Computed values

At the r²SCAN+rVV10 level, trigonal Bi₂Sn₂Te₂S₃ (space group P3̄m1, #164) (orbitals: Bi S Sn Te) shows an exfoliation energy of 18.6 meV/Å^2, a Bi s contribution to the monolayer valence band maximum of 4 %, a Bi p-projected share of the highest occupied states of the isolated monolayer of 3 %, a S s contribution to the monolayer valence band maximum of 1 %, a S p-projected share of the highest occupied states of the isolated monolayer of 43 % and a Sn s contribution to the monolayer valence band maximum of 24 %.
At the GGA-PBEsol level, NaCl-type CsH shows a static relative permittivity of 9.7.
According to GGA-PBEsol, WTcIr2 (space group Pmm2) has a phonon contribution to the resistivity at T = 300 K along the best-conducting axis of 8.28 micro-ohm cm, a ratio of the largest to the smallest principal resistivity of 1.24, a ρph(77 K) from Ziman's resistivity formula of 1.11 micro-ohm cm, a temperature coefficient of the phonon-limited resistivity at 300 K of 0.37 % per K, a Drude relaxation time at 300 K of 14.7 fs and a DFT-PBEsol intraband plasma frequency of 6.09 eV.
According to r²SCAN, hexagonal HfMoN₂ (space group P6̄m2, #187) has a lowest optical phonon frequency at Γ (imaginary shown as negative) of 95.54 1/cm.
According to GGA-PBEsol, the cubic TiAu₂Cd(331) surface (space group Fm3̄m, #225) has an electron work function of 4.49 eV.
At the PBE+D3(BJ) level, a sheet of rhombohedral MoAsF (space group R3m, #160) (1 layer thick) shows a cleavage energy Ecl of 0.44 J/m².
According to r²SCAN+U, tetragonal FeTaO₄ (space group P4̄2₁m, #113) has a crystallographic density Dx of 7.48 g cm⁻³ and an energy relative to the most stable decomposition products of 11 meV per atom.
At the r²SCAN+rVV10 level, monoclinic UB₂O₆ (space group Cm, #8) shows a cell volume per atom of 12.9 Å^3/atom. Experiment gives UB2O6 (C2) a volume of 12.88 Å³/atom (296 K, diffraction).